Laboratory data

formula & method & cell volume [Å³] \\
\hline
In2O3 (R-3c, hexagonal axes, Z = 6, diffraction) & experiment & 378.3 \\
SmFeB4 (Pbam, Z = 4, diffraction) & experiment & 238 \\
NdAl2Ge2 (P-3m1, Z = 1, diffraction) & experiment & 107.8 \\
C4H9N5S (P-1, Z = 2, 173 K, diffraction) & experiment & 358.9 \\